DFT results

cubic In₂O₃(100) grown on tetragonal Rb₂CaH₄(001) / r2SCAN+rVV10 / shortest nearest-neighbor distance across the interface: 1.81 Å
ScBi₃S₆ (P2₁/m, No. 11), (0 0 1) slab, 11.0 Å thick / DFT-PBEsol / surface ionization energy: 4.70 eV
Ti₂Cu (I4/mmm, No. 139) / DFT-r2SCAN / formation enthalpy: -0.12 eV/atom [lab value: formation enthalpy -24.6 kJ/mol (calorimetry)]
Mn₃Sn₂Ge (P6/mmm, No. 191) / DFT-r2SCAN / spectral reflectance R(λ) at 450 nm: 47 % / spectral reflectance R(λ) at 550 nm: 54 % / spectral reflectance R(λ) at 633 nm: 56 % / spectral reflectance R(λ) at 650 nm: 56 %
InGaHfCl6 (P312) / r2SCAN+rVV10 / 5d-projected electron count per Hf site in the occupied bands: 2.4 / 3p-projected electron count per Cl site in the occupied bands: 5.4 / band center ε_3p − E_VBM of occupied Cl states: -2.91 eV
amorphous Si₀.₇₈B₀.₂₂O₀.₈₄₉N₀.₆₉₄ / r2SCAN+rVV10 (remark: a learned potential made the glass; the cells have voids) / average Born dynamical charge of boron: 2.02 e / average Born dynamical charge of nitrogen: -2.11 e / average Born dynamical charge of oxygen: -1.79 e / average Born dynamical charge of silicon: 3.25 e
CaWF₆ (Fm3̄m, No. 225) / RPA@r2SCAN / formation enthalpy: -3.04 eV/atom
K₂LiOCl (P4/mmm, No. 123) / DFT (LDA) / calculated minimum direct band gap: 2.583 eV
Mg3Zn2Ga3 (Cmcm) / DFT-r2SCAN / optical dielectric constant (real part, 633 nm): -13 / ε″(633 nm): 30
KP (P212121) / r2SCAN+rVV10 shifted to the HSE06 gap / static index of refraction (electronic only): 2.45 / electronic dielectric constant: 5.98 / real refractive index (589 nm): 2.84 / long-wavelength birefringence: 0.447 / birefringence at 589 nm: 0.765 / lowest photon energy with direct absorption coefficient α_dir ≥ 1 μm⁻¹: 1.82 eV
La₃AgSiSe₇ (P6₃, No. 173), at T = 600 K / DFT-r2SCAN / lattice thermal conductivity (k_L): 0.82 W m⁻¹ K⁻¹ / lattice thermal conductivity κ_pure of isotopically pure material: 0.82 W m⁻¹ K⁻¹ / lattice thermal conductivity of a polycrystal with 100 nm grains: 0.71 W m⁻¹ K⁻¹ / phononic thermal diffusivity: 0.52 mm²/s / C_V/V: 1.56 MJ/(m³ K) / mode-heat-capacity-weighted average anharmonic linewidth as a percentage of frequency: 4.2
scheelite-type scandium orthovanadate (I4₁/a, No. 88), (001) biaxial strain, ε = -0.75% / evGW0@r2SCAN / calculated minimum direct band gap: 4.598 eV [lab value: unstrained ScVO4 (I41/amd): optical gap 3.49 eV (77 K, lowest band of the luminescence excitation spectrum)]
MgZn₂Ga₂O₆ (R3m, No. 160) / PBEsol+U / calculated minimum direct band gap: 2.070 eV
Ba₂SrO₃ (Immm, No. 71), Ba-site vacancy (VBa) / r2SCAN with HSE06 band edges / emission bandwidth at 300 K for electron capture by a center of charge -1: 0.53 eV
MoTeS4 (P2/m), +1% biaxial strain in the (100) plane / OFR2 / net spin moment: 0.33 μB/atom
Li₃TaO₄ (trilithium tantalate) (Pmn2₁, No. 31), (0 1 0) slab, terminated by 2 Li over 2 O, from the bulk band edges / DFT-r2SCAN / surface ionization energy: 6.76 eV
AgSbF₆ (silver(I) hexafluoroantimonate) (Ia3̄, No. 206), F self-interstitial (Fᵢ) / DD-RSH-CAM (remark: further charges may be stable; From another starting structure this defect rearranged the whole cell, so a lower form exists, its energies are upper limits, and its levels may be wrong) / (0/1−) charge transition level above the VBM: 2.78 eV / (0/1−) charge transition level below the CBM: 4.55 eV
ordered Cs₀.₅K₁.₅S (P4̄m2, No. 115) / r2SCAN+rVV10 / electron mass m* in the basal (ab) plane: 0.38 mₑ / conduction-band effective mass along c: 0.39 mₑ
Fm-3m MgO(100) on Pnma Ca2Si(100) / r2SCAN+rVV10 / work of separation: 0.51 J/m2 / shortest nearest-neighbor distance across the interface: 2.37 Å / interface dipole: -0.51 eV
In₂AlN₃ (Cmc2₁, No. 36), at T = 300 K / DFT-r2SCAN / median mean free path of heat carriers: 420 nm / v_median of heat-carrying phonons: 3.3 km/s / thermal-conductivity-weighted median phonon lifetime: 120 ps
SrMg4Cu2 (P42/mnm) / DFT-r2SCAN / 3d-projected electron count per Cu site in the occupied bands: 9.9 / occupied Cu 3d band centre relative to E_F: -2.99 eV
BaAl₄ (I4/mmm, No. 139) / DFT-r2SCAN / ħω_p,a: 4.5 eV / c-axis plasma frequency: 2.2 eV
Sr₂Zn₂Bi₃ (Cmcm, No. 63) / r2SCAN+rVV10 / density of states at the Fermi energy including spin-orbit interaction: 0.20 per eV per atom
CePuBr₆ (C2/m, No. 12) / r2SCAN+rVV10 / J_s: 0.24 T
LaRhIrGa2 (I-4m2) / DFT-r2SCAN / Fermi-level DOS projected onto La 5d orbitals (per eV per La atom): 0.68 / Fermi-level DOS projected onto La 4f orbitals (per eV per La atom): 0.073 / Fermi-level DOS projected onto Rh 4d orbitals (per eV per Rh atom): 0.22 / Fermi-level DOS projected onto Ir 5d orbitals (per eV per Ir atom): 0.27 / Fermi-level DOS projected onto Ga 4s orbitals (per eV per Ga atom): 0.049 / Fermi-level DOS projected onto Ga 4p orbitals (per eV per Ga atom): 0.31
BeGeAsP (I2₁2₁2₁, No. 24) / r2SCAN+SOC (remark: The undoped crystal's own electrons and holes change the coefficient by 10 μV/K or more up to 10¹⁸ per cm³ at 900 K, and the second set's often at heavier doping and lower temperature too. Those values hang on the gap, and on giving electrons and holes the same relaxation time. r2SCAN usually makes a gap too narrow. HSE06 gives these bands a gap of 1.32 eV) / Seebeck coefficient along a at zero doping and T = 600 K: -23 μV/K / Seebeck coefficient along a at zero doping and T = 900 K: 6 μV/K / thermopower S (undoped, b direction, 600 K): 6 μV/K / thermopower S (undoped, b direction, 900 K): 30 μV/K / undoped c-axis Seebeck coefficient at 600 K: 290 μV/K / undoped c-axis Seebeck coefficient at 900 K: 209 μV/K
Sr3InRhO6 (R-3c), N on O's site / r2SCAN with HSE06 band edges / no-phonon line energy for hole trapping by the defect in charge state -1: 1.76 eV
Na2ZnSi2O6 (Fdd2) / DFT-r2SCAN / ferroelectric switching barrier (upper bound): 497 meV atom⁻¹ / upper bound on the ideal switching field: 113 MV/cm / excess energy of the non-polar reference phase over the polar crystal: 497 meV atom⁻¹
tetragonal double perovskite barium yttrium tantalate, n-type conduction / r2SCAN+SOC / Seebeck coefficient (1e+18 cm⁻³ doping, 300 K): -557 μV/K / Seebeck coefficient (1e+19 cm⁻³ doping, 300 K): -364 μV/K / Seebeck coefficient (1e+20 cm⁻³ doping, 300 K): -196 μV/K / Seebeck coefficient (1e+21 cm⁻³ doping, 300 K): -77 μV/K
RbC₂O₂ (C2/m, No. 12) / DFT-r2SCAN / Fröhlich polaron coupling constant for holes: 11.4 / average ħω_LO: 31 meV
HoWC₂ (Pnma, No. 62), (1 0 1) slab / DFT-r2SCAN / surface energy: 2.03 J/m2
Mg4Pd2GaAl (P-6m2), Au substituting for Pd (next to 3 Al and 8 Mg), 1 in 8 / vdW-DF3-opt2 (remark: doubtful: it includes the strain energy of another functional's geometry) / substitutional energy: 0.33 eV